Calculated properties

We ran r²SCAN on La5Ge5Si2 (C2/m, No. 12) and found that its mean Bader basin volume V_Bader of La is 23.7 Å³, its mean Bader basin volume V_Bader of Ge is 27.8 Å³ and its mean Bader basin volume V_Bader of Si is 21.5 Å³.

When CH9Cl2N5 (P21/c, No. 14) is calculated with r²SCAN+rVV10 shifted to the HSE06 gap, the RI (long-wavelength limit) is 1.67, the ε_inf is 2.78, the index of refraction at 589 nm is 1.69, the Δn (long-wavelength limit) is 0.060, the birefringence at a wavelength of 589 nm is 0.062 and the Abbe coefficient is 48.

We ran r²SCAN+rVV10 on amorphous Si21.4La8.6Al5.7O64.3 (remark: a learned potential made the glass) and found that its electronic dielectric constant is 2.76 and its ε_static is 8.97.

When CuGaO2 (Pna21, No. 33) (-2.4% uniaxial strain along [001], other dimensions held) is calculated with mBEEF, the calculated VBM–CBM gap is 0.25 eV. Experimentally, unstrained CuGaO2 (Pna21) has a band gap of 1.47 eV (powder, diffuse reflectance absorption edge).

When GaN/Al0.5Ga0.5N on Al0.25Ga0.75N(0001) is calculated with HSE06 + SOC (remark: this method failed a lab check: barrier for holes), the valence band offset ΔEv (positive if lower in Al0.5Ga0.5N) is 0.400 eV.

We ran r²SCAN on melilite-type Ba2ZnGe2O7 and found that its E_above_hull is 0.0 meV atom⁻¹, its atomization energy per atom is 5.15 eV atom⁻¹ and its volumetric mass density is 5.09 g/cm³.

When the (100) surface of Cs2PdI2Br4 (I4/mmm) (ending in 2 Br over Cs2PdI2, from the bulk band edges) is calculated with r²SCAN+rVV10, the surface ionization potential (IP) is 6.52 eV.

We ran r²SCAN+rVV10 on amorphous Al25Si7.3La6.2O61.5 (remark: a learned potential made the glass) and found that its phonon heat capacity Cv(500 K) in the harmonic approximation is 0.765 J g⁻¹ K⁻¹ and its phonon heat capacity Cv(600 K) in the harmonic approximation is 0.804 J g⁻¹ K⁻¹.